Within DD-r²SCANH with spin-orbit coupling, monoclinic CsI2O5F (Cm) is found to have a DD-r²SCANH Eg(min. direct) − Eg(fundamental) of 0.04 eV.
Within anisotropic Eliashberg theory in PBEsol, trigonal MgAl2Si2 (P-3m1) is found to have a Tc (aniso. Eliashberg) of 0.3 K.
cubic Li2CuSi (F-43m) was studied in r2SCAN, where its magnetic moment per atom equals 0.0 μB/atom.
orthorhombic Bi6O13 (Imm2) was studied in r²SCAN+D4, where its mass density equals 7.73 g/cm³ and its energy relative to competing phases equals 156 meV atom⁻¹.
Within r2SCAN, monoclinic Ti2TaNbSi8 (Cm) is found to have an average DOS within approximately ±0.4 eV of the Fermi level of 0.360 states/eV per atom.
hexagonal WMoSe4 (P-6m2) was studied in DD-RSH-CAM with spin-orbit coupling, where its calculated E_gap equals 1.4 eV. In experiments on Mo0.5W0.5Se2 (monolayer, P63/mmc), the optical gap is 1.65 eV (monolayer, 12 K, photoluminescence).
2H-CuFeO2 (P63/mmc) was studied in r²SCAN+U, where its E_f equals -1.3 eV per atom. When CuFeO2 (R-3m) is measured, the formation enthalpy is -512.9 kJ/mol, or -1.329 eV/atom (298 K, Kubaschewski's thermochemical tables).
Within r2SCAN, cubic CaPdHg2 (Fm-3m) is found to have a V/N of 21 Å^3/atom.
tetragonal NaSrBiI2 (I4/mmm) was studied in r²SCAN, for the best-conducting or the mean polarisation, where its lowest plasmon excitation energy (polarization-averaged or polarized along the best-conducting direction) equals 2.16 eV.
Within PBEsol, wurtzite ZnS (P63mc) is found to have a hole effective mass (harmonic mean over directions) of 0.426 m_0, an isotropic shear modulus μ (Hill approximation) of 33.87 GPa, an E_VRH of 88.98 GPa, an elastic constant C11 of 127.0 GPa and an elastic constant C12 of 60.68 GPa. Experiment gives it a hole mass of 0.49 m_e (in the basal plane, top), a shear modulus of 33.3 GPa (single crystal), a Young's modulus of 87.3 GPa (single crystal), a C11 of 122 GPa (single crystal, ultrasonic) and a C12 of 66.3 GPa.
rhombohedral MgAl2Se4 (R-3m) was studied in r2SCAN, where its calculated E_gap equals 1.7 eV.
cubic RuOsAl2 (Fm-3m) was studied in r2SCAN, where its width of the transparency window above the lowest plasmon equals 0.00 eV, its photon-energy span of the hyperbolic band equals 0.00 eV, its C* equals 44, its lightness index L* equals 70, its a* (CIE 1976 L*a*b*) equals 41 and its CIELAB b* equals 17.